Computed values

Formula & Space group & System & Method & Result & measured \\
\hline
O3-NaRhO₂ & #166 & - & PET-OMAD-S (machine-learned potential) & lowest optical phonon frequency at Γ (imaginary shown as negative) 172.6 cm⁻¹; average linear CTE at 300 K 15.35 ppm/°C; Gruneisen gamma at 300 K 1.790; isobaric heat capacity at 300 K 80.28 J/(mol K); entropy S at T = 298.15 K 72.28 J/(mol K) & - \\
GaInP₂ & #156 & - & GGA-PBEsol & lowest optical phonon frequency at Γ (imaginary shown as negative) 59.98 cm⁻¹; average linear CTE at 300 K 4.615 ppm/°C; in-plane (⊥ c) coefficient of linear thermal expansion at 300 K 4.812 ppm/°C; linear thermal expansivity along c at 300 K 4.223 ppm/°C; Gruneisen gamma at 300 K 0.617; isobaric heat capacity at 300 K 89.40 J/(mol K) & - \\
GeSi₇ & #160 & - & GGA-PBEsol & lowest optical phonon frequency at Γ (imaginary shown as negative) 77.08 cm⁻¹; average linear CTE at 300 K 2.973 ppm/°C; in-plane (⊥ c) coefficient of linear thermal expansion at 300 K 2.946 ppm/°C; linear thermal expansivity along c at 300 K 3.026 ppm/°C; Gruneisen gamma at 300 K 0.486; isobaric heat capacity at 300 K 163.36 J/(mol K) & - \\
L12 lanthanum tristannide (LaSn3) & #221 & - & GGA-PBEsol & lowest optical phonon frequency at Γ (imaginary shown as negative) 59.99 cm⁻¹; average linear CTE at 300 K 16.91 ppm/°C; Gruneisen gamma at 300 K 2.067; isobaric heat capacity at 300 K 102.84 J/(mol K); entropy S at T = 298.15 K 190.92 J/(mol K) & linear thermal expansion coefficient 18.8 10⁻⁶/K (293 K) \\
Sc₃InN₄ & #139 & - & PET-OMAD-S (machine-learned potential) & lowest optical phonon frequency at Γ (imaginary shown as negative) 169.1 cm⁻¹; average linear CTE at 300 K 8.952 ppm/°C; in-plane (⊥ c) coefficient of linear thermal expansion at 300 K 9.291 ppm/°C; linear thermal expansivity along c at 300 K 8.273 ppm/°C; Gruneisen gamma at 300 K 1.857; isobaric heat capacity at 300 K 158.96 J/(mol K) & - \\
perovskite potassium magnesium hydride (KMgH3) & - & - & GGA-PBE & lowest optical phonon frequency at Γ (imaginary shown as negative) 183.6 cm⁻¹; average linear CTE at 300 K 19.43 ppm/°C; Gruneisen gamma at 300 K 1.106; isobaric heat capacity at 300 K 74.05 J/(mol K); entropy S at T = 298.15 K 73.55 J/(mol K) & - \\
zircon-type lutetium phosphate (LuPO4) & - & 12 GPa & PET-OMAD-S (machine-learned potential) & lowest optical phonon frequency at Γ (imaginary shown as negative) 123.1 cm⁻¹; average linear CTE at 300 K 0.039 ppm/°C; Gruneisen gamma at 300 K 0.010; isobaric heat capacity at 300 K 100.68 J/(mol K); entropy S at T = 298.15 K 100.56 J/(mol K) & LuPO4 (I41/amd) at ambient pressure: heat capacity 99.72 J/(mol K) (298.15 K, fit to adiabatic and drop calorimetry), standard entropy 99.72 J/(mol K) (298.15 K, adiabatic calorimetry); LuPO4 (zircon, I41/amd) at ambient pressure: linear thermal expansion coefficient 6.44 10⁻⁶/K (298 to 1273 K, average over axes, high-temperature XRD) \\
In₂AlSb₃ & #119 & - & PET-OMAD-S (machine-learned potential) & lowest optical phonon frequency at Γ (imaginary shown as negative) 45.33 cm⁻¹; average linear CTE at 300 K 5.881 ppm/°C; Gruneisen gamma at 300 K 0.660; isobaric heat capacity at 300 K 142.98 J/(mol K); entropy S at T = 298.15 K 243.00 J/(mol K) & - \\
Ti2HfC3 & I4/mmm & - & PET-OMAD-S (machine-learned potential) & lowest optical phonon frequency at Γ (imaginary shown as negative) 166.1 cm⁻¹; average linear CTE at 300 K 5.641 ppm/°C; Gruneisen gamma at 300 K 1.466; isobaric heat capacity at 300 K 109.98 J/(mol K); entropy S at T = 298.15 K 97.44 J/(mol K) & - \\
chalcopyrite lithium indium telluride (LiInTe2) & - & - & PET-OMAD-S (machine-learned potential) & lowest optical phonon frequency at Γ (imaginary shown as negative) 43.35 cm⁻¹; average linear CTE at 300 K 13.03 ppm/°C; Gruneisen gamma at 300 K 0.860; isobaric heat capacity at 300 K 94.64 J/(mol K); entropy S at T = 298.15 K 163.16 J/(mol K) & - \\
WC-type tantalum carbide (TaC) & #187 & - & PET-OMAD-S (machine-learned potential) & lowest optical phonon frequency at Γ (imaginary shown as negative) 445.1 cm⁻¹; average linear CTE at 300 K 6.602 ppm/°C; in-plane (⊥ c) coefficient of linear thermal expansion at 300 K 5.703 ppm/°C; linear thermal expansivity along c at 300 K 8.400 ppm/°C; Gruneisen gamma at 300 K 1.823; isobaric heat capacity at 300 K 39.96 J/(mol K) & TaC (Fm-3m): linear thermal expansion coefficient 6.7 10⁻⁶/K (ceramic, mean up to this temperature), heat capacity 8.79 cal/(mol K) (298 K); TaC (fcc, Fm-3m): linear thermal expansion coefficient 6.3 10⁻⁶/K \\
trigonal lithium niobate (LiNbO3) & - & 16 GPa & GGA-PBEsol & lowest optical phonon frequency at Γ (imaginary shown as negative) 181.1 cm⁻¹; average linear CTE at 300 K 6.330 ppm/°C; Gruneisen gamma at 300 K 1.092; isobaric heat capacity at 300 K 89.00 J/(mol K); entropy S at T = 298.15 K 75.20 J/(mol K) & LiNbO3 (R3c) at ambient pressure: linear thermal expansion coefficient 11.1 10⁻⁶/K (polycrystal, 293 K); LiNbO3 (hexagonal, R3c) at ambient pressure: heat capacity 93 J/(mol K) (single crystal), standard entropy 85.4 J/(mol K) (298 K) \\
L12 TaCo₃ & - & - & GGA-PBEsol & lowest optical phonon frequency at Γ (imaginary shown as negative) 172.1 cm⁻¹; average linear CTE at 300 K 7.880 ppm/°C; Gruneisen gamma at 300 K 1.904; isobaric heat capacity at 300 K 95.80 J/(mol K); entropy S at T = 298.15 K 113.00 J/(mol K) & - \\
YTaSe₄ & #13 & - & GGA-PBEsol & lowest optical phonon frequency at Γ (imaginary shown as negative) 42.72 cm⁻¹; average linear CTE at 300 K 7.817 ppm/°C; Gruneisen gamma at 300 K 0.960; isobaric heat capacity at 300 K 144.24 J/(mol K); entropy S at T = 298.15 K 232.92 J/(mol K) & - \\
hexagonal close-packed yttrium (Y) & - & - & GGA-PBEsol & lowest optical phonon frequency at Γ (imaginary shown as negative) 89.57 cm⁻¹; average linear CTE at 300 K 7.170 ppm/°C; Gruneisen gamma at 300 K 0.667; isobaric heat capacity at 300 K 25.75 J/(mol K); entropy S at T = 298.15 K 44.48 J/(mol K) & linear thermal expansion coefficient 10.6 10⁻⁶/K (hcp, 298 K), Grüneisen parameter 1 (295 K, from tabulated expansion), heat capacity 26.4 J/(mol K) (298 K), standard entropy 10.62 cal/(mol K) (SOL-A, 298 K) \\
B20 cobalt monosilicide (CoSi) & #198 & 4.5 GPa & GGA-PBEsol & lowest optical phonon frequency at Γ (imaginary shown as negative) 213.7 cm⁻¹; average linear CTE at 300 K 7.468 ppm/°C; Gruneisen gamma at 300 K 1.768; isobaric heat capacity at 300 K 42.16 J/(mol K); entropy S at T = 298.15 K 38.82 J/(mol K) & CoSi (P213) at ambient pressure: linear thermal expansion coefficient 11.1 10⁻⁶/K (293 to 1073 K), heat capacity 10.6 cal/(mol K) (293 K), standard entropy 43.1 J/(mol K) \\
scheelite-type strontium tungstate (SrWO4) & - & - & PET-OMAD-S (machine-learned potential) & lowest optical phonon frequency at Γ (imaginary shown as negative) 64.88 cm⁻¹; average linear CTE at 300 K 11.64 ppm/°C; Gruneisen gamma at 300 K 1.083; isobaric heat capacity at 300 K 117.06 J/(mol K); entropy S at T = 298.15 K 144.00 J/(mol K) & linear thermal expansion coefficient 10 10⁻⁶/K (scheelite, single crystal, along b), heat capacity 125.5 J/(mol K) (298 K), standard entropy 138 J/(mol K) (tetragonal, 298 K) \\
cubic rubidium sulfide (Rb2S) & - & - & GGA-PBE & lowest optical phonon frequency at Γ (imaginary shown as negative) 78.98 cm⁻¹; average linear CTE at 300 K 31.05 ppm/°C; Gruneisen gamma at 300 K 1.443; isobaric heat capacity at 300 K 76.35 J/(mol K); entropy S at T = 298.15 K 145.29 J/(mol K) & standard entropy 134 J/(mol K) (cubic, 298 K) \\
niobium iron antimonide half-Heusler (NbFeSb) & - & - & GGA-PBEsol & lowest optical phonon frequency at Γ (imaginary shown as negative) 211.7 cm⁻¹; average linear CTE at 300 K 6.522 ppm/°C; Gruneisen gamma at 300 K 1.620; isobaric heat capacity at 300 K 69.09 J/(mol K); entropy S at T = 298.15 K 83.49 J/(mol K) & linear thermal expansion coefficient 8 10⁻⁶/K (powder, 300 to 1073 K, high-temperature XRD in He) \\
CdZnTe₂ & #156 & - & PET-OMAD-S (machine-learned potential) & lowest optical phonon frequency at Γ (imaginary shown as negative) 33.34 cm⁻¹; average linear CTE at 300 K 6.259 ppm/°C; in-plane (⊥ c) coefficient of linear thermal expansion at 300 K 17.59 ppm/°C; linear thermal expansivity along c at 300 K -16.40 ppm/°C; Gruneisen gamma at 300 K 0.622; isobaric heat capacity at 300 K 97.20 J/(mol K) & - \\
ferroelectric lithium tantalate (LiTaO3) & #161 & - & GGA-PBEsol & lowest optical phonon frequency at Γ (imaginary shown as negative) 140.4 cm⁻¹; average linear CTE at 300 K 11.04 ppm/°C; Gruneisen gamma at 300 K 1.434; isobaric heat capacity at 300 K 96.40 J/(mol K); entropy S at T = 298.15 K 91.80 J/(mol K) & linear thermal expansion coefficient 4.1 10⁻⁶/K (single crystal, along c), heat capacity 102 J/(mol K) (single crystal), standard entropy 90 J/(mol K) (hexagonal, 298 K) \\
D022 TlPd₃ & - & - & GGA-PBEsol & lowest optical phonon frequency at Γ (imaginary shown as negative) 120.7 cm⁻¹; average linear CTE at 300 K 12.90 ppm/°C; Gruneisen gamma at 300 K 2.539; isobaric heat capacity at 300 K 100.80 J/(mol K); entropy S at T = 298.15 K 161.80 J/(mol K) & - \\
roquesite (copper indium sulfide) (CuInS2) & - & - & GGA-PBEsol & lowest optical phonon frequency at Γ (imaginary shown as negative) 72.36 cm⁻¹; average linear CTE at 300 K 6.727 ppm/°C; Gruneisen gamma at 300 K 0.838; isobaric heat capacity at 300 K 91.92 J/(mol K); entropy S at T = 298.15 K 132.52 J/(mol K) & - \\
CdMgSSe & #156 & - & GGA-PBEsol & lowest optical phonon frequency at Γ (imaginary shown as negative) 47.74 cm⁻¹; average linear CTE at 300 K 3.660 ppm/°C; in-plane (⊥ c) coefficient of linear thermal expansion at 300 K 5.069 ppm/°C; Gruneisen gamma at 300 K 0.398; isobaric heat capacity at 300 K 92.32 J/(mol K); entropy S at T = 298.15 K 139.52 J/(mol K) & - \\